DFT results

HSE06+D3(BJ) run on S₂Sb (C2/m), biaxial ε_∥ = +1%, (001) plane finished: wavenumber of the lowest-lying optical phonon at the Brillouin zone centre (negative if imaginary) = 20.41 cm^-1
r2SCAN+rVV10 with HSE06 band edges run on AsPRb₂Zn₂ (P6̄m2), C incorporated on the P sublattice (C_P) (remark: further charges may be stable) finished: transition level ε(0/-1) measured from the VBM = 0.11 eV, transition level ε(0/-1) measured down from the CBM = 1.07 eV
r2SCAN + SOC run on Fe₄Si₃Ti (P4/mmm), holes (remark: The undoped crystal's own electrons and holes change the coefficient by 10 μV/K or more up to 10¹⁹ per cm³ at 300 K, up to 10²⁰ at 600 K and up to 10²⁰ at 900 K, and the second set's often at heavier doping and lower temperature too. Those values hang on the gap, and on giving electrons and holes the same relaxation time. HSE06 gives these bands a gap of 1.10 eV) finished: maximum power factor divided by relaxation time at 300 K with a Seebeck coefficient magnitude of at least 100 μV/K = 11 ×10¹⁰ W/(m K² s)
SOGGA run on IrSn2 (Fm-3m), As substituting for Sn, 1 in 16 finished: average DOS within approximately ±0.4 eV of the Fermi level = 0.429 states/eV per atom
r2SCAN+rVV10 run on AsBa₂GaSn (P2₁/m), at a temperature of 300 K finished: median speed of heat-carrying phonons along the lowest-κ direction = 1.1 km s⁻¹, median phonon scattering time for heat-carrying modes in the direction of poorest heat conduction = 20 ps
r²SCAN run on AlNTi₃(011) (Cmcm) finished: work function φ = 3.8 eV
r2SCAN with HSE06 band edges run on CdCu₂GeS₃Se (Cm), vacancy on the Cd sublattice (V_Cd) (remark: further charges may be stable) finished: transition level ε(0/-2) measured from the VBM = 0.28 eV, transition level ε(0/-2) measured down from the CBM = 1.13 eV
r²SCAN run on F₆SrTa (R3̄m) finished: calculated smallest direct gap = 1.11 eV, calculated SOC-corrected band gap = 0.93 eV
HSE06 run on Pb₉S₂₁Sb₈ (C2/c) finished: unit-cell parameter a = 13.70 Å, b lattice parameter = 12.08 Å, c = 25.80 Å, D_calc = 5.634 g/cm3, avg. NN distance r_NN = 2.536 Å, angle β between the conventional lattice vectors a and c = 104.1 deg; vs observed: a = 13.63, b = 11.969, c = 24.58 Å (single crystal, 293 K, single-crystal X-ray diffraction, on the paper's own axes), density 6.08 g/cm³ (semseyite, natural mineral, typical average)
HSE06 run on CaCu4P2 (R-3m) finished: volume per atom = 15 Å3/atom
r2SCAN+rVV10 with HSE06 band edges run on film of rhombohedral KTbS₂(0001) on cubic ZrO₂(111) (remark: 4f levels left out) finished: valence band lineup (film measured from the substrate) = 4.41 eV, conduction band lineup (film measured from the substrate) = 2.55 eV
GGA-PBEsol run on two-layer pseudowollastonite (monocalcium silicate) (C2/c), Lu incorporated on the Ca sublattice (Lu_Ca) (site 2 of 2), 1/6 substitution finished: substitutional energy = 1.8 eV